{"formula": "CsBaSb", "sg": "P4/nmm", "xc": "DFT-r2SCAN", "remark": "without LO-TO splitting", "top zone-centre optical mode [cm-1]": 108}
{"formula": "TiNb₂C₂", "sg": "Immm", "xc": "SevenNet-0 (machine-learned potential)", "remark": "without LO-TO splitting", "top zone-centre optical mode [cm-1]": 615}
{"formula": "Li₂W₂O₇", "sg": "P1̄", "xc": "DFT-r2SCAN", "remark": "without LO-TO splitting", "top zone-centre optical mode [cm-1]": 981, "lab value": "highest zone-centre phonon = 966 cm⁻¹ (powder, Raman spectroscopy)"}
{"formula": "rock-salt InAs", "case": "-3% uniaxial strain along [110]", "xc": "optB88-vdW", "remark": "without LO-TO splitting", "top zone-centre optical mode [cm-1]": 117, "lab value": "unstrained InAs (F-43m): highest zone-centre phonon = 215 cm⁻¹ (polycrystal, far-infrared reflectivity)"}
{"formula": "Ba₂HfTiRh₂As₄", "sg": "C222", "xc": "DFT-r2SCAN", "remark": "without LO-TO splitting", "top zone-centre optical mode [cm-1]": 292}
{"formula": "CuAl2O4", "sg": "P-42m", "xc": "MACE-MPA-0 (machine-learned potential)", "remark": "without LO-TO splitting", "top zone-centre optical mode [cm-1]": 707}
{"formula": "Sr₃MgGe₂O₈", "sg": "P3̄m1", "xc": "DFT-r2SCAN", "remark": "has imaginary modes; without LO-TO splitting", "top zone-centre optical mode [cm-1]": 871}
{"formula": "SrMo₂Si₂C", "sg": "P4/mmm", "case": "+2.4% shear strain between [100] and [001]", "xc": "DFT-HSE06", "remark": "without LO-TO splitting", "top zone-centre optical mode [cm-1]": 547}
{"formula": "TlGeP", "sg": "P3m1", "xc": "PET-OMat-S (machine-learned potential)", "remark": "without LO-TO splitting", "top zone-centre optical mode [cm-1]": 326}
{"formula": "K2NiF4-type Ba₂SnO₄", "case": "+3% shear strain between [001] and [100]", "xc": "DFT-PBEsol", "remark": "without LO-TO splitting", "top zone-centre optical mode [cm-1]": 601}
{"formula": "CaMg₂PAs", "sg": "P3m1", "xc": "DFT-PBEsol", "remark": "without LO-TO splitting", "top zone-centre optical mode [cm-1]": 309}
{"formula": "PtNi", "sg": "R-3m", "xc": "DFT-r2SCAN", "remark": "without LO-TO splitting", "top zone-centre optical mode [cm-1]": 232}
{"formula": "Cl", "sg": "Cmce", "case": "at 6 GPa", "xc": "DFT (LDA)", "remark": "without LO-TO splitting", "top zone-centre optical mode [cm-1]": 451, "lab value": "Cl (Cmce) at ambient pressure: highest zone-centre phonon = 540 cm⁻¹ (15 K, Raman spectroscopy)"}
{"formula": "Cu₃AsTe₄", "sg": "I4̄2m", "case": "-2% uniaxial strain along [100]", "xc": "DFT-PBEsol", "remark": "without LO-TO splitting", "top zone-centre optical mode [cm-1]": 198}
{"formula": "LaHAt₂", "sg": "P6₃/mmc", "xc": "HSE06+D3", "remark": "without LO-TO splitting", "top zone-centre optical mode [cm-1]": 840}
{"formula": "ZnSiO3", "sg": "P-1", "xc": "MACE-MPA-0 (machine-learned potential)", "remark": "without LO-TO splitting", "top zone-centre optical mode [cm-1]": 916}